Computed values

Q: What does r²SCAN+rVV10 with HSE06 band edges give for P63/mmc AgAlO2(11-20) on Pnma SrCaSi(101)?
A: The valence-band offset (AgAlO₂ minus SrCaSi) is -2.17 eV and the conduction-band offset (AgAlO₂ minus SrCaSi) is -0.13 eV.

Q: What does PBEsol+DMFT give for the (1 0 0) surface of sodium nickelate (NaNiO₂) [Pmmn, #59] (11.2 Å slab)?
A: The largest long-lived d-shell local moment in the paramagnetic state is 1.860 μB and the largest instantaneous d-electron local moment is 1.901 μB.

Q: What does r²SCAN+rVV10 with HSE06 band edges give for fluorine replacing tellurium in Cd₄TeSe₂S [I4̄2m, #121] (in the growth environment that most promotes this defect) (remark: further charges may be stable)?
A: The E_f(q = +1, E_F = E_VBM) is 0.05 eV and the E_f(q = -1, E_F = E_VBM) is 3.02 eV.

Q: What does DFT-r2SCAN give for TiPr₂O₅ [Pnma, #62]?
A: The 1D u_rms(Pr) at 0 K is 0.032 angstrom, the 1D u_rms(Ti) at 0 K is 0.038 angstrom and the 1D u_rms(O) at 0 K is 0.057 angstrom.

Task: estimate the DFT-r2SCAN result for Pd₄Ca₄Si₃ [C2/c, #15].
Answer: Pd 4d electron count per atom (filled states) 9.4, occupied Pd 4d band center relative to the Fermi level -3.62 eV, Si 3p electron count per atom (filled states) 3.5 and occupied Si 3p band center relative to the Fermi level -2.76 eV

Task: estimate the DFT-HSE06 result for nitrogen replacing oxygen paired with zinc replacing aluminum in α-aluminum oxide.
Answer: E_bind for N_O•• + Zn_Al× ⇌ (N_O-Zn_Al)•• (positive = bound) 2.15 eV, E_bind for N_O• + Zn_Al′ ⇌ (N_O-Zn_Al)× (positive = bound) 0.96 eV, E_bind for N_O× + Zn_Al′ ⇌ (N_O-Zn_Al)′ (positive = bound) 0.19 eV and E_bind for N_O′ + Zn_Al′ ⇌ (N_O-Zn_Al)′′ (positive = bound) -0.65 eV

Q: What does r²SCAN+D3(BJ) give for rock-salt magnesium sulphide?
A: The V/N is 17.3 Å³/atom.
In the lab, MgS (Fm-3m) shows a volume of 17.61 Å³/atom (diffraction).

Task: estimate the r²SCAN+rVV10 result for In₄Mg₇La₃ [Immm, #71].
Answer: ρ 4.73 g/cc, decomposition energy (negative if stable) 36 meV atom⁻¹, cohesion energy 2.94 eV per atom and density of states at the Fermi level 0.40 per eV per atom

Task: estimate the DFT-r2SCAN result for GaZnRhIr [F4̄3m, #216].
Answer: DOS within ~0.2 eV of E_F 0.240 states/eV per atom, mean Fermi velocity ⟨v_F⟩ 9.385 10⁵ m/s, G_VRH 97.89 GPa, Young's modulus E in the Hill approximation 256.3 GPa, C11 335.6 GPa and C12 168.2 GPa

Task: estimate the DFT-r2SCAN result for Sc6Fe2Al [Immm].
Answer: ρ 3.70 g/cc, decomposition energy (negative if stable) 54 meV atom⁻¹, cohesion energy 4.25 eV per atom and density of states at the Fermi level 0.77 per eV per atom

Q: What does r²SCAN+rVV10 give for Nb (110)/HfO₂ (001) (tetragonal zirconia structure) (remark: this method failed a lab check: a work of adhesion's change between two substrates)?
A: The W_sep is 2.37 J/m2, the metal–substrate work of adhesion W_a (not exceeding 2σ_metal) is 2.37 J/m2 and the contact angle θ is 92.5 °.

Q: What does r²SCAN+rVV10 give for AuK₃Cl₆ [P2₁/c, #14]?
A: The V/N is 27.7 Å³/atom.

Q: What does DFT-r2SCAN give for Bi₂CaO₆ [P3̄1m, #162]?
A: The isochoric specific heat capacity (298 K) is 0.321 J/g·K.

Q: What does DFT-PBEsol give for perovskite samarium scandate?
A: The polycrystalline shear modulus G is 86.3 GPa, the Young's modulus (isotropic average) is 222 GPa, the isotropic Poisson's ratio is 0.289, the C11 is 310 GPa, the C12 is 121 GPa and the C13 is 134 GPa.

Task: estimate the DFT-r2SCAN result for ZrK₂Ge₂O₆ [C2/m, #12].
Answer: E_above_hull 15 meV atom⁻¹, cohesion energy 5.27 eV per atom and ρ 4.09 g/cc

Task: estimate the DFT-r2SCAN result for Ti₂HfAg₂S₆ [P3̄1m, #162].
Answer: E_above_hull 65 meV atom⁻¹, cohesion energy 4.81 eV per atom, ρ 5.30 g/cc and ΔH_f (incl. SOC) -1.245 eV per atom

Q: What does r²SCAN with spin–orbit coupling give for antimony sulfide (Sb₂S₃) [P2₁/m, #11] (remark: The undoped crystal's own electrons and holes change the coefficient by 10 μV/K or more up to 10¹⁸ per cm³ at 900 K, and the second set's often at heavier doping and lower temperature too. Those values hang on the gap, and on giving electrons and holes the same relaxation time. r2SCAN usually makes a gap too narrow)?
A: The intrinsic Seebeck coefficient at 600 K is -132 uV/K and the intrinsic Seebeck coefficient at 900 K is -107 uV/K.

Q: What does DFT-r2SCAN give for LaAsTe [P4/nmm, #129]?
A: The V/N is 28.6 Å³/atom.
Experiment gives LaAsTe (Pnma) a volume of 28.05 Å³/atom (153 K, diffraction).

Q: What does DFT-r2SCAN give for GaAgY [C2/m, #12]?
A: The resistivity × MFP, worst axis is 26.4 ×10⁻¹⁶ Ω m².

Task: estimate the r²SCAN+D3(BJ) result for C6H6BrN [P21/m].
Answer: ΔE_f -0.09 eV per atom

Q: What does r²SCAN+rVV10 give for the monoclinic XeF₃ (101̄)/rhombohedral Bi₂Se₃ (0001) interface?
A: The W_sep is 0.168 J/m2, the shortest interfacial contact distance is 2.92 angstrom and the potential step due to the interface dipole is 0.0332 eV.

Task: estimate the PET-OMat-S (machine-learned potential) result for Li₃PSSe₃ [Cm, #8].
Answer: V/N 22.5 Å³/atom

Task: estimate the r²SCAN shifted to the HSE06 gap result for Ca₃SiO₄Cl₂ [P2₁/c, #14].
Answer: long-wavelength refractive index 1.72, ion-clamped dielectric constant 2.97, RI at 589 nm 1.74, zero-frequency electronic birefringence Δn(0) 0.011, birefringence value (Δn) at λ = 589 nm 0.012 and Abbe number V_d 51

Q: What does r²SCAN+U give for β-cobalt(II) sulfate (calculated at 300 K)?
A: The lattice heat conductivity is 2.9 W/(m K), the phonon thermal conductivity of the isotopically pure crystal is 2.9 W/(m K), the phonon thermal conductivity κ_ph in grains of size 100 nm is 2.3 W/(m K), the phonon thermal diffusivity is 1.2 mm²/s, the constant-volume heat capacity is 2.36 MJ/(m³ K) and the heat-capacity-weighted anharmonic phonon linewidth as a percentage of frequency is 2.9.